HISS predicts that C4H10N2O4 [Pccn] (+1% biaxial strain in the (010) plane) has a calculated smallest direct gap of 7.930 eV.
HSE06 hybrid DFT predicts that Y3Ga2Al2N7 [R3m, No. 160] has a calculated smallest direct gap of 1.949 eV and a hole mass (harmonic mean over directions) of 0.497 m_e.
HSE12 predicts that Cd4OTe3 [P3m1] has a calculated smallest direct gap of 0.696 eV and a hole mass (harmonic mean over directions) of 0.261 m_e.
HSE06+D3 predicts that Te2O2SeS [Pm, No. 6] (biaxially strained by +2% in the (001) plane, cell otherwise fixed) has a calculated smallest direct gap of 2.313 eV and a median energy of the optical transitions of 5.187 eV.
r2SCAN meta-GGA predicts that In3AlAs3Sb [Pmm2, No. 25] (1 GPa) has a calculated smallest direct gap of 0.338 eV.
LDA (VWN) gives NaAgF6 [R-3m] (at 1.5 GPa) a calculated smallest direct gap of 1.496 eV.
Hartree-Fock predicts that LiNbO3-type ZnSnO3 [R3c, No. 161] (biaxial ε∥ = +2%, (11-20) plane) has a calculated smallest direct gap of 11.89 eV. Experimentally, unstrained ZnSnO3 (R3c) has a band gap of 3.4 eV.
r2SCANh predicts that SrTa2O6 [P-31m, No. 162] has a calculated smallest direct gap of 5.830 eV. In experiments on SrTa2O6 (orthorhombic, Pnma), the band gap is 4.4 eV.
GGA-PBEsol predicts that Pb2SeTe [P3m1, No. 156] (0.5 GPa) has a calculated smallest direct gap of 0.803 eV. In experiments on PbSe0.5Te0.5 (alloy, Fm-3m) at ambient pressure, the band gap is 0.3 eV (300 K, optical gap).
HSE06 hybrid DFT predicts that RbScTe2 [R-3m, No. 166] has a calculated smallest direct gap of 2.281 eV.
r2SCAN meta-GGA predicts that Hg3Zn3S4Se2 [P3m1, No. 156] (uniaxial ε_[11-20] = +1.5%, ε⊥ = 0) has a calculated smallest direct gap of 0.147 eV.
mTASK gives Na2TlInCl4 [Imma, No. 74] a calculated smallest direct gap of 4.715 eV.
RS-DDH predicts that AgNO3 [R3c, No. 161] has a calculated smallest direct gap of 3.755 eV.
WC gives Cs2Mg2Zn6As3P3 [Fmm2, No. 42] (Fmm2 ordering, 57% unlike pairs) a calculated smallest direct gap of 0.397 eV.
sX-LDA predicts that half-Heusler HfRhBi has a calculated smallest direct gap of 0.567 eV.
vdW-DF2 gives C10H6Br2N2O4 [P-1, No. 2] a calculated smallest direct gap of 1.305 eV.